Simulation summary

Q: What does r2SCAN+SOC give for Rh$_{3}$YP(100) [I4mm] (5.9 Å film)?
A: The work function is 4.2 eV.

Q: What does r2SCAN give for Mg$_{4}$YbLi$_{4}$(210) [I4/mmm]?
A: The work function is 3.0 eV.

Task: estimate the r2SCAN result for Zr$_{5}$C$_{4}$O(10$\bar{1}$1) [R$\bar{3}$m] (top layer half a layer of C, then Zr and O).
Answer: work function 3.5 eV

Task: estimate the r2SCAN result for the (110) surface of Nb4Al [Fmmm].
Answer: work function 3.8 eV

Q: What does PBEsol give for the (001) surface of Ti3Cr2N5 [Immm] (14.6 Å film)?
A: The work function is 3.4 eV.

Task: estimate the r2SCAN result for Co$_{2}$Mn$_{5}$(01$\bar{1}$2) [R$\bar{3}$m].
Answer: work function 3.8 eV

Q: What does r2SCAN+rVV10 give for antiperovskite InLa$_{3}$N(111) (top layer N, then La$_{3}$In)?
A: The work function is 3.4 eV.

Task: estimate the r2SCAN result for the (112) surface of Sc3Au5 [P4/mmm].
Answer: work function 3.6 eV

Task: estimate the optB86b-vdW result for NbTaC(11$\bar{2}$0) [P3m1] (4.7 Å film).
Answer: work function 3.7 eV

Task: estimate the r2SCAN result for Fe$_{3}$Cu$_{2}$Sr$_{4}$O$_{8}$Se$_{2}$(101) [I4/mmm] (top layer 2 Cu, then 2 Se).
Answer: work function 5.8 eV

Task: estimate the r2SCAN result for cubic Laves phase Ni$_{2}$Sc(110) (top layer half a layer of Ni, then ScNi).
Answer: work function 4.0 eV

Task: estimate the r2SCAN result for the (211) surface of LuCu2O4 [I41/a] (ending in O over Cu).
Answer: work function 5.4 eV

Q: What does r2SCAN+rVV10 give for Hg$_{2}$Pd(010) [Cmmm]?
A: The work function is 4.2 eV.

Task: estimate the r2SCAN result for Mo$_{3}$VMgN$_{6}$(2$\bar{1}$$\bar{1}$3) [P$\bar{3}$1m].
Answer: work function 4.1 eV

Task: estimate the PBEsol result for IrLi$_{4}$O$_{5}$(001) [I4/m] (7.8 Å film).
Answer: work function 4.7 eV

Task: estimate the r2SCAN+rVV10 result for the (0001) surface of 4H-NbSe2 [P-6m2] (ending in Se over Nb, Se, Se, Nb, Se and Se).
Answer: work function 5.6 eV
When NbSe2 (P63/mmc) is measured, the work function is 5.9 eV.